Computed values

According to DFT-HSE06, HfRu2P2 [I4/mmm] (remark: without LO-TO splitting) has a highest zone-center phonon of 558 cm⁻¹.
According to DFT-HSE06, a Ta dopant on a Hf site next to a Sr dopant on a Hf site (Ta_Hf–Sr_Hf) in ferroelectric orthorhombic HfO2 has a transition level above valence band (-1/-2) of 4.98 eV and a transition level below conduction band (-1/-2) of 1.11 eV.
According to r2SCAN+rVV10, C24H27N3O8SZn [P1] has an electrons per atom (filled shells, N 2p) of 3.7, a band centre from the valence band top (filled shells, N 2p) of -4.28 eV, an electrons per atom (filled shells, H 1s) of 0.6, a band centre from the valence band top (filled shells, H 1s) of -5.46 eV, an electrons per atom (filled shells, Zn 3d) of 10 and a band centre from the valence band top (filled shells, Zn 3d) of -3.98 eV.
At the a Pourbaix diagram (r2SCAN, with tabulated energies of ions and oxides) level, hexagonal SrAl2O4 [P6_3] (pH: 7) shows a driving force to decompose in water at pH 7 and 1.23 V of 0.20 eV per atom and a share of its atoms other than O and H that dissolve or leave as gas at pH 7 and 1.23 V of 33 %.
At the DFT-HSE06 level, CsAgFe2Br8 [P-3] shows a theoretical band gap of 2.48 eV.
According to DFT-r2SCAN, CaGaF5 [C2/c] has a nearest neighbours (Ga–F) of 1.84 Å and a nearest neighbours (Ca–F) of 2.21 Å.
At the DFT-r2SCAN level, Si4CSn3 [Pmm2] shows a volume of 22.0 Å³ per atom.
According to DFT-r2SCAN, Sc3Pt4Si4 [Immm] has an electrons per atom (filled shells, Sc 3d) of 1.9, a band centre from the Fermi level (filled shells, Sc 3d) of -2.54 eV, an electrons per atom (filled shells, Pt 5d) of 9.0, a band centre from the Fermi level (filled shells, Pt 5d) of -4.50 eV, an electrons per atom (filled shells, Si 3p) of 3.1 and a band centre from the Fermi level (filled shells, Si 3p) of -4.14 eV.
At the DFT-r2SCAN level, Fe4Zn5 [I4/mmm] shows a mean Bader basin volume (Fe) of 12.3 Å³ and a mean Bader basin volume (Zn) of 13.2 Å³.
According to DFT-r2SCAN, the (01-11) surface of Pr2O2S [P-3m1] has a surface energy of 0.73 J/m².
According to DFT-r2SCAN, Sr4ON2 [Pnma] has a volume of 19.9 Å³ per atom.
According to DFT-r2SCAN, NaHgF3 [R3c] has a theoretical widest gap near the Fermi level of 2.136 eV and a theoretical gap between filled and empty levels of 2.136 eV.
According to r2SCAN with HSE06 band edges, interstitial Ni in 4H-SiC [P63mc] (in the growth that favours it most) (remark: further charges may be stable) has a formation energy with Fermi level at valence band top (charge +2) of 3.29 eV, a formation energy with Fermi level at valence band top (charge +1) of 3.59 eV and a formation energy with Fermi level at valence band top (charge 0) of 4.29 eV.
At the DFT-r2SCAN level, SrCa2(TeO3)3 [P2_1] (remark: without LO-TO splitting) shows a highest zone-center phonon of 802 cm⁻¹.
At the r2SCAN+U+rVV10 level, RbFeBr4 [P2_1/m] shows an electron density of states mass of 28 m_e, an effective density of conduction states at 300 K of 3.7e+21 per cm³, a distance to the next conduction band of its spin of 0.00 eV, a hole mass of 2.9 m_e, a hole density of states mass of 3.0 m_e and an effective density of valence states at 300 K of 1.3e+20 per cm³.
At the DFT-r2SCAN level, MnAl2SeS3 [P1] (temperature: 300 K) shows a median free path (heat carriers) of 120 nm, a median speed (heat carriers) of 2.9 km/s and a median lifetime (heat carriers) of 37 ps.
According to WC, W7Ge [I4/mmm] has a density of states within about 0.2 eV of the Fermi level of 0.527 states/eV per atom.
At the DFT-r2SCAN level, BaAgGe2 [Cmcm] shows an electrons per atom (filled shells, Ge 4p) of 3.3 and a band centre from the Fermi level (filled shells, Ge 4p) of -2.76 eV.
At the DFT-PBEsol level, Nb2Os3Sn2 [R3m] shows a volume of 17.6 Å³ per atom.
According to DFT-r2SCAN, GdYPt4Sn2 [P-6m2] has a field gradient Vzz (Sn) of 17.9 ×10²¹ V/m² and a field gradient's asymmetry (Sn) of 0.00.
At the r2SCAN shifted to the HSE06 gap level, Na2Tl2OsO6 [C2/m] shows a refractive index at long wavelengths of 3.97, an electronic permittivity of 15.7, a birefringence at long wavelengths of 3.068, a birefringence at 589 nm of 2.205 and an onset of direct absorption at 1 per μm of 0.46 eV.
At the DFT-r2SCAN level, FeCo2 [P4/mmm] shows an absorption of a small sphere in water (400 to 700 nm) of 14 μm²/μm³ and an absorption of a small sphere in water (700 to 1350 nm) of 6.2 μm²/μm³.
At the DFT-PBEsol level, AuAsTe4 [C2/m] shows a density of states within about 0.2 eV of the Fermi level of 0.482 states/eV per atom.
At the r2SCAN+U shifted to the HSE06 gap level, Mg3CoO4 [Cmmm] shows an onset of direct absorption at 1 per μm of 4.64 eV, a theoretical onset above band gap of 0.24 eV, a direct absorption at 589 nm of 0.00 per μm and an efficiency of an ideal solar cell 0.5 μm thick by direct absorption of 0.0 %.
At the r2SCAN+rVV10 level, AuGeSb2 [I-42d] shows an interband ε2 (0.5 eV) of 31, an interband ε2 (0.75 eV) of 11, an interband ε2 (1 eV) of 16, an interband ε2 (1.25 eV) of 17, an interband ε2 (1.5 eV) of 19 and an interband ε2 (2 eV) of 12.
According to r2SCAN+rVV10, the Co2MnSi(110)/Bi2Al4O9(010) interface (remark: this method failed a lab check: work of separation) has a work of separation of 0.53 J/m².
At the DFT-r2SCAN level, Y3MgIr3Zn2 [Amm2] shows a bulk modulus of 113 GPa.
At the DFT-r2SCAN level, B2AsBi [R3m] (-2% uniaxial strain along [11-20]) shows an energy relative to the unstrained cell of 4.729 meV/atom and a uniaxial stress, positive in tension of -4.522 GPa.
According to DFT-r2SCAN, Rb2PaWO6 [Fm-3m] has a field gradient Vzz (Rb) of 0.00 ×10²¹ V/m², a field gradient Vzz (Pa) of 0.00 ×10²¹ V/m², a field gradient Vzz (W) of 0.00 ×10²¹ V/m², a field gradient Vzz (O) of 2.22 ×10²¹ V/m², a field gradient's asymmetry (O) of 0.00 and a quadrupole coupling size (O) of 1.37 MHz.
According to DFT-r2SCAN, the (1 3 1) surface of Nb2ReCoB3 [Cmcm] has a surface energy of 2.99 J/m².
At the DFT-r2SCAN level, BaGe [I4_1/amd] shows a states at the Fermi level of 0.22 per eV per atom.
According to r2SCAN+rVV10, Zn3MnTe4 [P-43m] has a mean phonon frequency (Zn) of 136 cm-1, a mean phonon frequency (Mn) of 163 cm-1 and a mean phonon frequency (Te) of 112 cm-1.